* 2H-CdI2 [P-3m1]: HSEsol calculated smallest direct band-gap energy Eg,dir 3.61 eV, calculated SOC-corrected band gap 2.95 eV, crystal density 5.57 g/cc [experiment: band gap = 3.48 eV (an indirect gap, at 77 K, by optical absorption, on a single crystal), density = 5.67 g/cm³ (α (C6)); CdI2 (P63mc): smallest direct gap = 3.8 eV (at an unstated temperature, by optical reflectivity, on a single crystal)]